Calculated properties

DFT (PBEsol) predicts that rhombohedral Bi [No. 166] (-1.5% axial strain in the [11̄00] direction) has an average volume per atom of 34.3 Å^3/atom. When unstrained Bi (R-3m) is measured, the volume is 35.38 Å³/atom (diffraction).
DFT (r2SCAN) gives SrLa₂Cu₂O₆ [No. 139] an average volume per atom of 13.3 Å^3/atom.
DFT (PBEsol) predicts that PbSnO₃ [No. 63] has an average volume per atom of 14.0 Å^3/atom. In the lab, PbSnO3 (Fd-3m) shows a volume of 15.39 Å³/atom (diffraction).
r2SCAN+rVV10 gives Ba₂CeAlS₅ [No. 36] an average volume per atom of 26.9 Å^3/atom.
DFT (r2SCAN) predicts that Fe3N [C2221] has an average volume per atom of 10.5 Å^3/atom. In experiments on Fe3N (P6322), the volume is 10.58 Å³/atom (diffraction).
OFR2 gives Nb₂SiC [No. 194] (-1% biaxial strain parallel to (0001)) an average volume per atom of 13.6 Å^3/atom.
DFT (r2SCAN) predicts that AgAuZnSiS₄ [No. 82] (-1% biaxial strain parallel to (001)) has an average volume per atom of 20.4 Å^3/atom.
DFT (r2SCAN) predicts that Mn6Sn2CN [P4/mmm] has an average volume per atom of 13.9 Å^3/atom.
r2SCAN+rVV10 predicts that a random mixed crystal of GaTe₀.₇₅Se₀.₂₅ [No. 194] has an average volume per atom of 29.1 Å^3/atom.
DFT (r2SCAN) gives Hg₂In₂S [No. 166] an average volume per atom of 24.8 Å^3/atom.
DFT (r2SCAN) predicts that Ir₄GaB₃ [No. 47] has an average volume per atom of 12.0 Å^3/atom.
DFT (r2SCAN) gives a random alloy of Gd0.375Bi0.625VO4 [I41/amd] an average volume per atom of 14.1 Å^3/atom.
DFT (r2SCAN) predicts that Mg₂RhSb [No. 216] has an average volume per atom of 17.8 Å^3/atom.
r2SCAN+rVV10 gives KTl₂UBr₈ [No. 10] an average volume per atom of 39.2 Å^3/atom.
DFT (r2SCAN) predicts that V₄AuInC₂ [No. 187] has an average volume per atom of 12.8 Å^3/atom.
PET-MAD-S 1.6 (machine-learned potential) predicts that Hg2Zn2S3Te [R3m] (+1% biaxial strain in the (11-20) plane) has an average volume per atom of 25.0 Å^3/atom.
DFT (r2SCAN) gives ordered MgS₀.₅Se₀.₅ [No. 115] an average volume per atom of 24.8 Å^3/atom.
DFT (r2SCAN) gives ordered LaMg₀.₈Zn₀.₂ [No. 123] an average volume per atom of 30.5 Å^3/atom.
r2SCAN+D3(BJ) predicts that SrAg₂GaZn [No. 44] has an average volume per atom of 21.4 Å^3/atom.
DFT (r2SCAN) gives CuVO₃ [No. 204] (+1.6% biaxial strain parallel to (111)) an average volume per atom of 9.5 Å^3/atom.
DFT (r2SCAN) gives Mg5Pd2Ga5 [C2/m] an average volume per atom of 18.0 Å^3/atom.
r2SCAN+rVV10 gives LaRu₂AsSi [No. 107] an average volume per atom of 18.0 Å^3/atom.
DFT (r2SCAN) gives CdCoO2 [R-3m] an average volume per atom of 11.2 Å^3/atom.
r2SCAN+rVV10 predicts that Ag₂In₂SeS₃ [No. 5] has an average volume per atom of 25.0 Å^3/atom.
DFT (r2SCAN) gives Ta₇Ir [No. 200] an average volume per atom of 17.7 Å^3/atom.
DFT (r2SCAN) gives Ba₄YCo₃O₁₂ [No. 12] an average volume per atom of 13.5 Å^3/atom.
DFT (PBEsol) gives MgAg₆Al [No. 123] an average volume per atom of 16.6 Å^3/atom.
r2SCAN+rVV10 predicts that NiPdNbTe₃ [No. 11] has an average volume per atom of 23.7 Å^3/atom.
DFT (r2SCAN) predicts that BaBi₂O₆ [No. 162] has an average volume per atom of 17.5 Å^3/atom.
DFT (r2SCAN) predicts that LiAgSc2Se4 [P2/m] has an average volume per atom of 21.5 Å^3/atom.
DFT (r2SCAN) predicts that Sr2(AsO4)Cl [Pbcm] has an average volume per atom of 17.7 Å^3/atom.
r2SCAN+rVV10 gives ordered HfS₁.₅Se₀.₅ [No. 6] an average volume per atom of 23.1 Å^3/atom.